Compound & Symmetry & Theory & Compression modulus [GPa] & experiment \\
\hline
Bi$_{2}$ZnPtO$_{6}$ & No. 14 & DFT-r2SCAN & 110 & - \\
InGa5NPBi4 & Pmm2 & MACE-MPA-0 (machine-learned potential) & 48 & - \\
Sn$_{5}$PbC$_{4}$Ge$_{2}$ & No. 1 & PET-MAD-S 1.6 (machine-learned potential) & 88 & - \\
ScVO$_{4}$ & No. 63 & DFT-r2SCAN & 92 & ScVO4 (zircon, I41/amd): bulk modulus 178 GPa (300 K, high-pressure powder XRD) \\
Al2Sn(BO3)2F2 & I41/amd & DFT-r2SCAN & 74 & - \\
Al$_{4}$C$_{2}$SeS & No. 82 & DFT-r2SCAN & 115 & - \\
TiFeSi & P-62m & DFT-r2SCAN & 159 & - \\
FePtCu2 & I-4m2 & SevenNet-0 (machine-learned potential) & 156 & - \\